1. VTiCa2O6 in #14: r2SCAN+U single-crystal elastic constant C44 118 GPa, single-crystal elastic constant C55 104 GPa, single-crystal elastic constant C66 117 GPa, single-crystal elastic constant C15 7.6 GPa, single-crystal elastic constant C25 -0.4 GPa, single-crystal elastic constant C35 0.9 GPa
2. Ag4Cu2Y3 in #12: DFT (r2SCAN) real part of the dielectric constant at a wavelength of 633 nm -12, imaginary permittivity ε″ at 633 nm 10
3. δ-yttrium sesquisulfide in #11: DFT (r2SCAN) average volume per atom 23.9 Å3/atom; vs expt.: volume = 23.57 Å³/atom (293 K, diffraction)
4. RbThSe2F in P21/m: r2SCAN+rVV10 single-crystal elastic constant C11 31.6 GPa, single-crystal elastic constant C12 18.6 GPa, single-crystal elastic constant C13 16.3 GPa, single-crystal elastic constant C22 78.9 GPa, single-crystal elastic constant C23 19.9 GPa, single-crystal elastic constant C33 34.3 GPa